Computed values

[HSE06@PBE] LiNaTaNbSe6 (Cm), 1 + 1 superlattice: calculated band-gap energy = 1.79 eV
[HSE] Ir2Si (Pnma): calculated band-gap energy = 0.00 eV
[r²SCAN] CdSiPAs (Cc), (010) slab, film thickness 8.1 Å: calculated band-gap energy = 1.03 eV
[HSE] Cs2TlScBr6 (R-3): calculated band-gap energy = 4.00 eV
[HSE] TaOBr₂ (C2/m): calculated band-gap energy = 1.79 eV
[r²SCAN] Nb₈V₂Mo (C2/m): calculated band-gap energy = 0.00 eV
[HSE] lanthanum cobalt oxide (LaCoO₃) (P4/mbm): calculated band-gap energy = 2.37 eV [measured: LaCoO3 (rhombohedral distorted perovskite, R-3c): band gap 0.6 eV]
[r2SCAN+rVV10] La₃YBi₂ (P4̄m2): calculated band-gap energy = 0.00 eV
[HSE] Y₂FeAu (P4/mmm), -1.5% (001) biaxial strain: calculated band-gap energy = 0.00 eV
[r²SCAN] LaPd₆ThSe₄S₄ (P23): calculated band-gap energy = 0.00 eV
[HSE] YUPu2N4 (P2/m): calculated band-gap energy = 0.00 eV
[LDA] Fe₅SiAs (P4/mmm): calculated band-gap energy = 0.00 eV